First-principles data

[r2SCAN meta-GGA] tetragonal Sc₂WRh₉ (space group No. 123): L* (CIELAB colour) = 84, colour parameter a* = 0.00, CIE b* = 8, C* value in CIELAB color space = 8
[Boltzmann equation in PET-MAD, on a structure that the potential relaxed and DFT didn't] monoclinic Na₂Pd₅Se₆ (space group No. 14), temperature: 300: coherence (tunnelling) conductivity normalised to total κ_L at 300 K (BTE, MLIP force constants) = 36.87 %, relative contribution of four-phonon processes to the scattering of heat-carrying modes at 300 K, from the Boltzmann transport equation with a machine-learned potential = 15.3 %, phonon mean-free-path at a normalised accumulated thermal conductivity of 0.5 at 300 K (Peierls–Boltzmann equation, ML interatomic potential) = 3.7 nm, phonon thermal conductivity along a at 300 K from the BTE with MLIP force constants = 0.62 W/mK, MLIP-based phonon thermal conductivity in the b direction at 300 K from Boltzmann transport theory = 0.61 W/mK, lattice thermal conductivity κ_L in the c direction at 300 K from the phonon BTE with a machine learning interatomic potential = 0.67 W/mK
[r2SCAN+rVV10] 2D heterostructure WSSe/MoTeSe: interlayer binding energy per unit area = 17.6 meV Å⁻², interlayer distance = 3.53 Å, potential step due to the interface dipole = -0.0618 eV
[GGA-PBEsol] tetragonal NbCu₂ (space group No. 139), same cell size and shape as NbNi₂: lowest optical-branch frequency at the BZ center (negative for an imaginary mode) = 207.8 cm-1
[r2SCAN shifted to the HSE06 gap] orthorhombic Cs₂KPuO₅ (space group No. 71): refractive index in the long-wavelength limit = 1.94, optical permittivity ε_opt = 3.77, refractive index at 589 nm = 2.02, long-wavelength Δn = 0.036, optical birefringence at 589 nm = 0.058, Abbe number (ν_d) = 13
[HSE06 hybrid DFT] monoclinic Al₄Ga₄P₃As₄Sb (space group No. 6): ΔH_f = -0.51 eV atom⁻¹
[r2SCAN meta-GGA] MgMnPF (space group P4/nmm), (103) surface: E_surf = 0.63 J m⁻²
[WC] A15 Ta₃Pt: computed bandgap energy = 0.00 eV [measured: band gap 0 eV (A15, a metal, no gap)]
[r2SCAN+rVV10] Cu2SbTe2 (space group P63/mmc): computed band gap in the presence of spin-orbit coupling = 0.00 eV
[r2SCAN+U] hexagonal Na₂Co(PO₄)F (space group No. 176): Néel transition temperature = 9.6 K, MFA critical temperature T_c = 14 K, Weiss temperature θ_W = -14 K, spin wave (SW) bandwidth W_SW = 2.5 meV, maximum magnon velocity = 1.4 km/s
[rSCAN] Ta4AlGe (space group I422): mean density of states in a window of roughly ±0.2 eV centred on E_F = 0.555 states/eV per atom
[r2SCAN+rVV10] cubic BaCl₂: incompressibility = 34 GPa [measured: BaCl2 (Pnma): bulk modulus 47.2 GPa]
[optB88-vdW] monoclinic Mg₄CuIn (space group No. 15), Zn_{Mg} (13-fold site), 1 in every 16 substituted (remark: doubtful: it includes the strain energy of another functional's geometry): energy of substitution = 0.34 eV
[r2SCAN+rVV10 with HSE06 band edges] AlInP₂ (001) [zincblende (100)] covered by LaRh (010) (remark: this method failed a lab check: a barrier's change between two metals on one substrate): n-SBH = 0.937 eV, p-SBH = 1.25 eV
[r2SCAN meta-GGA] monoclinic CaGa₃Ge (space group No. 8): G-modulus = 29.0 GPa, Young's modulus E = 74.2 GPa, Poisson coefficient = 0.28, ρ = 5.16 g/cm^3, bulk modulus = 53.2 GPa, universal elastic anisotropy index = 0.95
[r2SCAN+rVV10] triclinic C₁₀H₈O₂ (space group No. 2): conduction-band effective mass at 30° from [101] = 9.0 mₑ, conduction-band effective mass at 22° from [101̄] = 11 mₑ, conduction-band effective mass at 12° from [11̄0] = 15 mₑ
[DD-RSH-CAM with spin-orbit coupling] cubic spinel ZnGa₂O₄: computed bandgap energy = 5.84 eV
[HSE06 hybrid DFT] 2H-WS2 (space group P63/mmc), C on S's site next to interstitial H: total magnetisation (charge state -1) = 0 μ_B
[r2SCAN meta-GGA] Ca6Al2NF (space group Fm-3m): Re ε_r at 633 nm wavelength = 6.5, imaginary part of the dielectric function at 633 nm = 6.5
[r2SCAN meta-GGA] monoclinic Na₄P₂S₆ (space group No. 12): elastic constant C11 = 39.6 GPa, elastic constant C12 = 16.2 GPa, elastic constant C13 = 10.2 GPa, elastic constant C22 = 54.3 GPa, elastic constant C23 = 12.6 GPa, elastic constant C33 = 43.9 GPa
[rVV10] gray As (space group R-3m), -2% uniaxial strain along [1-100]: volume per atom = 23.8 Å³/atom [measured: unstrained As (R-3m): volume 21.52 Å³/atom (299 K, diffraction)]
[GGA-PBEsol] Nb2AuAl3 (space group R-3m), on the lattice of Nb2NiAl3: C44 = 143.6 GPa, ν_VRH = 0.246, polycrystalline longitudinal sound velocity = 6.892 km/s, isotropic aggregate V_S = 3.998 km/s, Debye temperature from elastic constants = 540.0 K
[r2SCAN meta-GGA] hexagonal La₃CuGeS₇ (space group No. 173): Ge 4s-band center vs. VBM (occupied states) = -10.21 eV, number of 4p electrons per germanium atom in filled states = 2.2, number of 3p electrons per sulfur atom in filled states = 4.7, S 3p-band center vs. VBM (occupied states) = -2.41 eV
[HSE06 hybrid DFT] orthorhombic PbSiO₃ (space group No. 59), same cell size and shape as PbCO₃: absorption edge at α = 10 μm⁻¹ = 4.896 eV, reflectivity at 589 nm = 13.70 %, refractive index at 589 nm = 2.175, optical extinction coefficient at a wavelength of 589 nm = 0.000, refractive index at 193 nm = 2.645, optical extinction coefficient at a wavelength of 193 nm = 0.887 [measured: unstrained PbSiO3 (monoclinic): refractive index 1.961 (at 589 nm, single value)]